First-principles data

Task: estimate the r2SCAN meta-GGA result for WVTi (P4/nmm).
Answer: plasma frequency 4.92 eV, rms Fermi velocity 3.59 ×10⁵ m/s, resistivity times mean free path 7.61 ×10⁻¹⁶ Ω m², lowest plasma frequency 2.26 eV, highest plasma frequency 5.82 eV and resistivity times mean free path along best axis 5.48 ×10⁻¹⁶ Ω m²

Q: What does r2SCAN meta-GGA give for TiCuS$_{3}$ (Pnma)?
A: The plasma frequency is 2.33 eV, the rms Fermi velocity is 2.74 ×10⁵ m/s, the resistivity times mean free path is 25.8 ×10⁻¹⁶ Ω m², the lowest plasma frequency is 1.43 eV, the highest plasma frequency is 3.46 eV and the resistivity times mean free path along best axis is 12.1 ×10⁻¹⁶ Ω m².

Task: estimate the r2SCAN meta-GGA result for HfNiCuAl (P-6m2).
Answer: plasma frequency 3.49 eV, rms Fermi velocity 3.25 ×10⁵ m/s, resistivity times mean free path 15.0 ×10⁻¹⁶ Ω m², lowest plasma frequency 2.03 eV, highest plasma frequency 4.03 eV and resistivity times mean free path along best axis 12.0 ×10⁻¹⁶ Ω m²

Q: What does r2SCAN meta-GGA give for Co$_{5}$Fe$_{2}$ (C2/m)?
A: The plasma frequency is 7.10 eV, the rms Fermi velocity is 5.56 ×10⁵ m/s, the resistivity times mean free path is 7.35 ×10⁻¹⁶ Ω m², the lowest plasma frequency is 6.97 eV, the highest plasma frequency is 7.24 eV and the resistivity times mean free path along best axis is 6.43 ×10⁻¹⁶ Ω m².

Task: estimate the r2SCAN meta-GGA result for H-phase AlTi$_{2}$N.
Answer: plasma frequency 3.96 eV, rms Fermi velocity 4.15 ×10⁵ m/s, resistivity times mean free path 13.7 ×10⁻¹⁶ Ω m², lowest plasma frequency 3.54 eV, highest plasma frequency 4.15 eV and resistivity times mean free path along best axis 13.5 ×10⁻¹⁶ Ω m²

Q: What does r2SCAN meta-GGA give for HfSi$_{2}$ (P6$_{2}$22)?
A: The plasma frequency is 5.37 eV, the rms Fermi velocity is 7.32 ×10⁵ m/s, the resistivity times mean free path is 12.9 ×10⁻¹⁶ Ω m², the lowest plasma frequency is 4.79 eV, the highest plasma frequency is 5.63 eV and the resistivity times mean free path along best axis is 11.5 ×10⁻¹⁶ Ω m².
In the lab, HfSi2 (Cmcm) shows a plasma energy of 1.5 eV (Drude parameters from optical data collated by Nava et al.).

Q: What does r2SCAN meta-GGA give for Ni$_{8}$Sc (I4/mmm)?
A: The plasma frequency is 4.22 eV, the rms Fermi velocity is 3.12 ×10⁵ m/s, the resistivity times mean free path is 10.7 ×10⁻¹⁶ Ω m², the lowest plasma frequency is 4.18 eV, the highest plasma frequency is 4.25 eV and the resistivity times mean free path along best axis is 10.6 ×10⁻¹⁶ Ω m².

Task: estimate the r2SCAN meta-GGA result for NiZrP$_{2}$ (P4/nmm).
Answer: plasma frequency 3.73 eV, rms Fermi velocity 5.72 ×10⁵ m/s, resistivity times mean free path 21.7 ×10⁻¹⁶ Ω m², lowest plasma frequency 2.13 eV, highest plasma frequency 4.32 eV and resistivity times mean free path along best axis 16.4 ×10⁻¹⁶ Ω m²

Task: estimate the r2SCAN meta-GGA result for Tb2Pt9Ge3 (C2/c).
Answer: plasma frequency 1.90 eV, rms Fermi velocity 2.61 ×10⁵ m/s, resistivity times mean free path 39.7 ×10⁻¹⁶ Ω m², lowest plasma frequency 1.48 eV, highest plasma frequency 2.12 eV and resistivity times mean free path along best axis 33.1 ×10⁻¹⁶ Ω m²

Q: What does r2SCAN meta-GGA give for Ga$_{2}$Au$_{6}$Cu$_{3}$ (P-1)?
A: The plasma frequency is 6.71 eV, the rms Fermi velocity is 9.98 ×10⁵ m/s, the resistivity times mean free path is 11.3 ×10⁻¹⁶ Ω m², the lowest plasma frequency is 5.97 eV, the highest plasma frequency is 7.16 eV and the resistivity times mean free path along best axis is 10.0 ×10⁻¹⁶ Ω m².

Q: What does r2SCAN meta-GGA give for Ga$_{6}$RuMg$_{2}$ (P-3m1)?
A: The plasma frequency is 4.13 eV, the rms Fermi velocity is 6.46 ×10⁵ m/s, the resistivity times mean free path is 20.0 ×10⁻¹⁶ Ω m², the lowest plasma frequency is 3.92 eV, the highest plasma frequency is 4.24 eV and the resistivity times mean free path along best axis is 19.4 ×10⁻¹⁶ Ω m².

Q: What does r2SCAN meta-GGA give for Pd$_{5}$Zr$_{2}$Hf (Pbam)?
A: The plasma frequency is 3.05 eV, the rms Fermi velocity is 3.16 ×10⁵ m/s, the resistivity times mean free path is 17.9 ×10⁻¹⁶ Ω m², the lowest plasma frequency is 2.75 eV, the highest plasma frequency is 3.20 eV and the resistivity times mean free path along best axis is 15.6 ×10⁻¹⁶ Ω m².